- SrCa₂Rh [Pnma]: r2SCAN volume per atom 32 Å3/atom
- TiHg [P4/mmm]: PBEsol volume per atom 18 Å3/atom; vs measured: volume = 18.29 Å³/atom (diffraction)
- K3Y2NpTe6 [C2/m]: r2SCAN+rVV10 volume per atom 36 Å3/atom
- CeCu2Si2 [I4/mmm]: revTPSS volume per atom 16 Å3/atom; vs measured: volume = 16.59 Å³/atom (198 K, diffraction)
- lanthanum oxycyanamide [Cmce]: r2SCAN volume per atom 15 Å3/atom
- Sr₂Ca₂Ag₁₅ [R-3m]: r2SCAN volume per atom 21 Å3/atom
- In₃AlAs₂Sb₂ [Cmm2]: LDA volume per atom 29 Å3/atom
- Ca₂GaGe [Amm2]: PBEsol volume per atom 25 Å3/atom
- LaY₄ [R-3m]: r2SCAN volume per atom 34 Å3/atom
- β-HfMo2O8 [C2/c], -1% biaxial strain in the (001) plane: PET-OMAD-S (machine-learned potential) volume per atom 13 Å3/atom
- Sr₂IrP [Amm2]: r2SCAN+rVV10 volume per atom 26 Å3/atom
- LaPd₂In₃ [P6/mmm]: r2SCAN volume per atom 22 Å3/atom